First-principles data

[r2SCAN with independent particles and HSE06's gap] Hg3GeF6 (P2/m, no. 10): spread of the absorption onset energy E_onset between polarisations = 2.46 eV
[r2SCAN with independent particles and HSE06's gap] RbKWO4 (C2/m), gap: HSE06, wavelength: 589, thickness: 500: spread of the absorption onset energy E_onset between polarisations = 0.16 eV, α(589 nm) = 0.00 per μm, ion-clamped dielectric constant within the independent-particle approximation (IPA) = 2.90, νd = 43.1
[an independent-particle absorption spectrum (r2SCAN, shifted to G0W0's gap)] In3PO4 (P1, no. 1): spread of the absorption onset energy E_onset between polarisations = 0.10 eV, photovoltaic efficiency limit for an absorber thickness of 500 nm = 19.0 %, α(315 nm) = 42.04 per μm, 315 nm birefringence = 1.692, RI at 315 nm = 1.79, calculated absorption onset relative to the band gap = 0.47 eV
[r2SCAN with independent particles and HSE06's gap] Li3La7(BO3)8 (P1), gap: HSE06, wavelength: 266, thickness: 500: spread of the absorption onset energy E_onset between polarisations = 0.22 eV, α(266 nm) = 0.00 per μm, ion-clamped dielectric constant within the independent-particle approximation (IPA) = 3.23, νd = 58.1
[r2SCAN with independent particles and HSE06's gap] yttrium monoaluminate (YAlO3) (R-3c, no. 167), gap: HSE06, wavelength: 589, thickness: 500: spread of the absorption onset energy E_onset between polarisations = 0.04 eV, α(589 nm) = 0.00 per μm, ion-clamped dielectric constant within the independent-particle approximation (IPA) = 3.69, νd = 57.1; vs measured: YAlO3 (orthorhombic distorted perovskite (Pbnm), Pnma): electronic permittivity = 3.625 (single crystal, along b, 300 K, spectroscopic ellipsometry)
[r2SCAN with independent particles and HSE06's gap] NaMg4AlP4 (P-3m1), gap: HSE06, wavelength: 589, thickness: 500: spread of the absorption onset energy E_onset between polarisations = 0.05 eV, α(589 nm) = 0.30 per μm, photovoltaic efficiency limit for an absorber thickness of 500 nm = 11.7 %, ion-clamped dielectric constant within the independent-particle approximation (IPA) = 7.43
[r2SCAN with independent particles and HSE06's gap] ThOTe (P4/nmm): spread of the absorption onset energy E_onset between polarisations = 1.07 eV
[r2SCAN with independent particles and r2SCAN's gap] La2YMn3P3O3 (Pmmn, no. 59), gap: own, wavelength: 589, thickness: 500: spread of the absorption onset energy E_onset between polarisations = 0.20 eV, α(589 nm) = 26.12 per μm, photovoltaic efficiency limit for an absorber thickness of 500 nm = 21.1 %, ion-clamped dielectric constant within the independent-particle approximation (IPA) = 9.63
[r2SCAN with independent particles and HSE06's gap] InGa2Se3 (Cm, no. 8), gap: HSE06, wavelength: 589, thickness: 500: spread of the absorption onset energy E_onset between polarisations = 1.11 eV, α(589 nm) = 1.41 per μm, photovoltaic efficiency limit for an absorber thickness of 500 nm = 21.8 %, ion-clamped dielectric constant within the independent-particle approximation (IPA) = 6.96
[r2SCAN with independent particles and HSE06's gap] Rb2CaMgCl6 (I4/m), gap: HSE06, wavelength: 589, thickness: 500: spread of the absorption onset energy E_onset between polarisations = 0.03 eV, α(589 nm) = 0.00 per μm, ion-clamped dielectric constant within the independent-particle approximation (IPA) = 2.76, νd = 48.8